First-principles data

With PET-MAD-S 1.6 (machine-learned potential), we obtain for Cd₄SSeTe₂ (P4̄2m) an atomic volume of 31.0 Å³ per atom. Calculations on HfGaSn (Cmcm) with r2SCAN yield an electric field gradient Vzz at Hf of -7.08 ×10²¹ V/m², a Hf-site field-gradient asymmetry parameter of 0.44, a magnitude of the Hf quadrupole coupling constant of 577 MHz, a highest NQR transition frequency for Hf of 121 MHz, an electric field gradient Vzz at Ga of 6.56 ×10²¹ V/m² and a Ga-site field-gradient asymmetry parameter of 0.63. With HSE06, we obtain for the (10-11) surface of Cs3(B12H12)Cl (R-3m) (ending in half a plane of Cs2Cl over H, from the bulk band edges) a surface electron affinity of 0.02 eV. With LDA, we obtain for rhombohedral arsenic telluride ((0001) biaxial strain, ε = +0.8%) a lowest optical phonon frequency at Γ (imaginary shown as negative) of 44.96 1/cm. Calculations on RbSeO2Cl (P21/m) with r2SCAN yield an electric field gradient Vzz at Cl of 14.2 ×10²¹ V/m², a Cl-site field-gradient asymmetry parameter of 0.09, a magnitude of the Cl quadrupole coupling constant of 28.1 MHz, a highest NQR transition frequency for Cl of 14.1 MHz, an electric field gradient Vzz at O of 11.6 ×10²¹ V/m² and an O-site field-gradient asymmetry parameter of 0.81. Calculations on YScGa3 (Cmcm) with r2SCAN yield a bulk modulus B0 of 82 GPa. With r2SCAN, we obtain for V₁₂Pt₃Si (Pmmm) a V–V nearest-neighbor distance of 2.32 Å, a dNN(V–Si) of 2.60 Å and a dNN(V–Pt) of 2.64 Å. Calculations on Mg₆GeO₈ (Fm3̄m) ((001) biaxial strain, ε = +1.6%) with HSE06+BSE yield an index of refraction at 589 nm (excitons included) of 1.827. With HSE06, we obtain for a pair made of C incorporated on the O sublattice and Na at an interstitial site in alpha-quartz silica (remark: shallow levels aren't counted) a q_min (most negative stable charge) of -1 e. Calculations on SrCa₄Ir (I4/m) with r2SCAN yield a ratio of the second-largest to the largest principal plasma energy of 0.87, a solar-weighted absorptance of a planar surface of 39 %, a light transmittance τv of a layer of thickness 10 nm under daylight illumination of 55 %, a localised surface plasmon Q factor (−ε1/ε2) for 633 nm light of 0.92, a spectral reflectance at 633 nm of 62 % and a difference in reflectivity between polarization directions at a wavelength of 633 nm of 3 points. With r2SCAN, we obtain for PdSi₉ (P3̄m1) a bulk modulus B0 of 102 GPa. Calculations on TeSe (P1) with r2SCAN+rVV10 yield an energy above the ground-state hull of 2 meV per atom, a cohesive energy of 2.62 eV atom⁻¹, a theoretical density of 5.69 g/cm³ and a formation energy per atom including spin-orbit coupling of -0.015 eV atom⁻¹. With r2SCAN, we obtain for melt-quenched amorphous Co-B-Si (31 at.% B and 11 at.% Si, balance Co) (remark: a learned potential made the glass) a density (d) of 7.424 g/cm³, an average atomic coordination of 11.51, an average bond distance of 2.331 Å and a formation energy of -0.092 eV atom⁻¹. With PET-OMat-S (machine-learned potential), we obtain for YNi₂Ga (P6₃/mmc) a formation energy per atom of -0.56 eV atom⁻¹. With r2SCAN with HSE06 band edges, we obtain for Li on Zn's site in Mg2CdZnO4 (I-42m) (remark: further charges may be stable) a spectral width of the emission at room temperature (e⁻ capture, initial q = 0) of 0.57 eV. Calculations on Li₇O₃ (P3̄m1) with r2SCAN yield a theoretical density of 1.68 g/cm³, an energy relative to the most stable decomposition products of 15 meV per atom, a cohesive energy of 3.73 eV atom⁻¹ and a total DOS at the Fermi energy of 0.05 per eV per atom. Calculations on Y6Bi5Te (C2/m) with r2SCAN+rVV10 yield a ħω_p of 2.94 eV, a root-mean-square Fermi velocity of 7.05 ×10⁵ m/s, a product of resistivity and mean free path of 40.6 ×10⁻¹⁶ Ω m², a plasma frequency along the direction where it is lowest of 2.89 eV, a largest principal plasma frequency of 3.01 eV and a best-axis ρλ of 38.4 ×10⁻¹⁶ Ω m². Calculations on Ti₂PtAl (P4/mmm) with r2SCAN yield a shear modulus μ of 58.8 GPa, an E of 157 GPa, a Poisson's coefficient ν of 0.34, a theoretical density of 8.46 g/cm³, a bulk modulus under hydrostatic loading of 159 GPa and a universal anisotropy index A^U of 3.5. Calculations on V₆SiAs (Pm3̄) with r2SCAN yield a shear modulus μ of 96.7 GPa, an E of 251 GPa, a Poisson's coefficient ν of 0.30, a theoretical density of 6.56 g/cm³, a bulk modulus under hydrostatic loading of 207 GPa and a universal anisotropy index A^U of 0.01. With r2SCAN+U, we obtain for inverse spinel nickel ferrite (Imma) a Debye velocity vD of 4.21 km s⁻¹, a maximum sound velocity over all directions of 7.76 km s⁻¹, a min. single-crystal sound speed (all directions) of 3.31 km s⁻¹, a Zac (polycrystalline) of 39.9 MRayl and a κ_min (Cahill, 300 K) of 1.35 W m⁻¹ K⁻¹. With r2SCAN + SOC, we obtain for free holes in sodium octahydrotriborate (Pmn2₁) a Seebeck coefficient S at T = 900 K and doping concentration 1e+18 cm⁻³ of 810 μV/K, a Seebeck coefficient S at T = 900 K and doping concentration 1e+19 cm⁻³ of 612 μV/K, a Seebeck coefficient S at T = 900 K and doping concentration 1e+20 cm⁻³ of 414 μV/K and a Seebeck coefficient S at T = 900 K and doping concentration 1e+21 cm⁻³ of 218 μV/K. Calculations on Ag (Fm-3m) with r2SCAN yield an Ag 4d partial density of states at the Fermi level per eV per Ag atom of 0.037. With r2SCAN+U, we obtain for InVO2 (C2/m) (remark: metallic, and in good metals electrons carry most of the heat) a K/μ of 2.13, a vl of 5.98 km s⁻¹, a shear wave velocity of 3.21 km s⁻¹, a mean sound speed of 3.59 km s⁻¹, a Debye temp. of 454 K and a minimum lattice contribution to the thermal conductivity of 1.2 W m⁻¹ K⁻¹. With r2SCAN+rVV10, we obtain for the (101) surface plane of KSn₂Cl₅ (I4/mcm) (a half layer of Cl termination above Cl and Sn) a Δz of surface Cl (positive away from the slab center) of 0.01 Å. Calculations on Y₂Al (Pnma) with r2SCAN yield a real part ε1 of the complex permittivity for 633 nm light of -1.1 and an ε″(633 nm) of 18. Calculations on MgSc₂O₄ (Fd3̄m) with PBEsol yield a computed Eg (direct) of 3.88 eV. With r2SCAN, we obtain for Sr₂IrCuC (P4/mmm) a Sr 4d partial density of states at the Fermi level per eV per Sr atom of 0.41, an Ir 5d partial density of states at the Fermi level per eV per Ir atom of 0.29, a Cu 3d partial density of states at the Fermi level per eV per Cu atom of 0.032 and a C 2p partial density of states at the Fermi level per eV per C atom of 0.24. With LDA, we obtain for molybdenum disulfide (P6₃/mmc) an atomic volume of 17.0 Å³ per atom. In experiments on it, the volume is 17.86 Å³/atom (diffraction). Calculations on KAsH₂ (Pmmn) with r2SCAN shifted to the HSE06 gap yield a static refractive index n(0) of 1.86, an optical permittivity ε_opt of 3.44, an optical constant n at 589 nm of 1.97, a long-wavelength Δn of 0.104, a refractive-index anisotropy at 589 nm of 0.210 and an absorption threshold for vertical transitions at α = 1 μm⁻¹ of 2.56 eV. Calculations on NiTiVS₄ (Cm) with HSE06 yield a computed electronic band gap of 0.73 eV. Calculations on RhSF (P3m1) with r2SCAN and r2SCAN+rVV10 (remark: signs depend on the cell's orientation) yield an electrooptic constant r22 of -3.48 pm/V, an electrooptic constant r51 of -3.39 pm/V, an electrooptic constant r13 of -2.04 pm/V and an electrooptic constant r33 of 1.78 pm/V. With PBEsol, we obtain for Ba₂ScO₄ (I4/mmm) an electronic mean free path λ at room temperature weighted by contribution to the current of 2.1 nm and a conductivity spin polarization (σ_maj − σ_min)/(σ_maj + σ_min) of -100 %.